SmCoGe (No. 129) was studied in LDA, where its net magnetic moment equals 1.99 μB/atom. Within r2SCAN, TbCo4Ga (P6/mmm) (remark: 4f moments left out) is found to have a net magnetic moment of 0.00 μB/atom. In experiments on TbCo4Ga (alloy, P6/mmm), the saturation moment per atom is 0.6667 μB (4 K, magnetisation to 9 T).